Calculated properties

F4Na2Zn (I4/mmm)
functional: BLYP
mean atomic volume: 14.3 Å^3/atom

Mg2PBr (R-3m)
functional: r2SCAN meta-GGA
mean atomic volume: 21.6 Å^3/atom

Fe3Ni12Pd (P4/mmm)
functional: r2SCAN meta-GGA
mean atomic volume: 11.1 Å^3/atom

Mo2Ru2W (I4mm)
functional: r2SCAN meta-GGA
mean atomic volume: 15.2 Å^3/atom

Mn2O7Sb2 (Fd-3m)
functional: r2SCAN meta-GGA
mean atomic volume: 11.9 Å^3/atom
lab value: Mn2O7Sb2 (P3121): volume 11.80 Å³/atom (diffraction)

S2Zr (R-3m), ε_biax = -1% in the (0001) plane
functional: MACE-MPA-0+D3(BJ) (machine-learned potential)
mean atomic volume: 22.1 Å^3/atom

BrOSb (P4/nmm), ε_biax = +4.5% in the (001) plane
functional: HSE06+D3
mean atomic volume: 20.9 Å^3/atom

CaGaRh2Si (I4mm)
functional: DFT (PBEsol)
mean atomic volume: 17.1 Å^3/atom

Ir7Mg4Si6 (Im-3m)
functional: r2SCAN meta-GGA
mean atomic volume: 14.8 Å^3/atom

CuGe13PSi17 (Pm)
functional: r2SCAN meta-GGA
mean atomic volume: 20.9 Å^3/atom

wurtzite SZn
functional: HSE06 hybrid DFT
mean atomic volume: 20.0 Å^3/atom
lab value: volume 19.81 Å³/atom (diffraction)

CsTl3Cl6 (P21/c)
functional: r2SCAN+rVV10
mean atomic volume: 32.0 Å^3/atom

wurtzite OZn (P6_3mc), ε_biax = +2.4% in the (10-10) plane
functional: SCAN+rVV10
mean atomic volume: 12.0 Å^3/atom
lab value: unstrained OZn (P63mc): volume 11.90 Å³/atom (293 K, diffraction)

PbTe0.114Se0.886 (Fm-3m), random alloy
functional: r2SCAN+rVV10
mean atomic volume: 29.5 Å^3/atom

BaGe4Pd2Si2Sr (Amm2)
functional: WC
mean atomic volume: 20.1 Å^3/atom

BCCoSc (Pmm2), (3+3) SL
functional: DFT (PBEsol)
mean atomic volume: 10.7 Å^3/atom

MnSi (P2_1/c)
functional: r2SCAN meta-GGA
mean atomic volume: 11.7 Å^3/atom
lab value: MnSi (P213): volume 11.84 Å³/atom (diffraction)

BaBr6NaTb (P-31c)
functional: r2SCAN+rVV10
mean atomic volume: 35.5 Å^3/atom

K2SrTa2O7 (I4/mmm)
functional: DFT (PBEsol)
mean atomic volume: 14.3 Å^3/atom
lab value: volume 14.42 Å³/atom (diffraction)

AsIrLa (I4_1md), ε_biax = -2% in the (100) plane
functional: DFT (PBEsol)
mean atomic volume: 21.2 Å^3/atom

AlVW4 (C2/m)
functional: r2SCAN meta-GGA
mean atomic volume: 15.3 Å^3/atom

CaGe2O2Sr5 (I4/mmm)
functional: HSE06 hybrid DFT
mean atomic volume: 24.9 Å^3/atom

CaNO2Ta (Pmc2_1)
functional: r2SCAN meta-GGA
mean atomic volume: 12.3 Å^3/atom

W (Pm-3n), -1.5% biaxial strain in the (001) plane
functional: GFN1-xTB (tight binding)
mean atomic volume: 17.3 Å^3/atom
lab value: unstrained W (Pm-3n): volume 16.42 Å³/atom (diffraction)